DFT results

Calculations on Nb2MoN3 (P-6m2, #187) with DFT-LDA yield a cell volume per atom of 10.1 Å³/atom.
With r²SCAN+rVV10, we obtain for BaCaSb (I4/mmm, #139) a cell volume per atom of 37.2 Å³/atom.
With r2SCAN meta-GGA, we obtain for RuSb2Te (P-1, #2) a cell volume per atom of 25.4 Å³/atom.
With GGA-PBEsol, we obtain for Mg3Sb2 (P-3m1, #164) ((0001)-plane biaxial strain: +1.5%) a cell volume per atom of 26.4 Å³/atom. Experimentally, unstrained Mg3Sb2 (P-3m1) has a volume of 26.18 Å³/atom (diffraction).
With r²SCAN+rVV10, we obtain for KBi2Cl7 (P1, #1) a cell volume per atom of 30.6 Å³/atom.
Calculations on rock-salt CaO (Fm-3m, #225) (at a pressure of 16 GPa) with GGA-PBEsol yield a cell volume per atom of 12.2 Å³/atom. Experimentally, CaO (Fm-3m) at ambient pressure has a volume of 13.92 Å³/atom (300 K, diffraction).
With r2SCAN meta-GGA, we obtain for Pd6BePb (P4/mmm) a cell volume per atom of 15.2 Å³/atom.
With PBE0, we obtain for KAtF4 (I4/mcm, #140) a cell volume per atom of 20.4 Å³/atom.
Calculations on scheelite-type AgTcO4 with r2SCAN meta-GGA yield a cell volume per atom of 13.5 Å³/atom. As measured, it has a volume of 13.84 Å³/atom (100 K, diffraction).
Calculations on TiTe3 (P21/m, #11) with rev-vdW-DF2 yield a cell volume per atom of 28.9 Å³/atom.
With PET-OMat-S (machine-learned potential), we obtain for Ti2MoCN2 (P3m1) a cell volume per atom of 10.0 Å³/atom.
Calculations on RbSbTe2 (Fd-3m) with r²SCAN+rVV10 yield a cell volume per atom of 36.8 Å³/atom.
Calculations on HgIn2S4 (I-42m, #121) with r2SCAN meta-GGA yield a cell volume per atom of 25.9 Å³/atom. As measured, HgIn2S4 (Fd-3m) has a volume of 22.57 Å³/atom (diffraction).
With r²SCAN+rVV10, we obtain for KMgBr2Cl (Cmcm, #63) a cell volume per atom of 26.1 Å³/atom.
With GGA-PBE, we obtain for TiAl (P-6m2) a cell volume per atom of 16.7 Å³/atom.
With GGA-PBE, we obtain for KTaN2 (R-3m, #166) a cell volume per atom of 13.9 Å³/atom.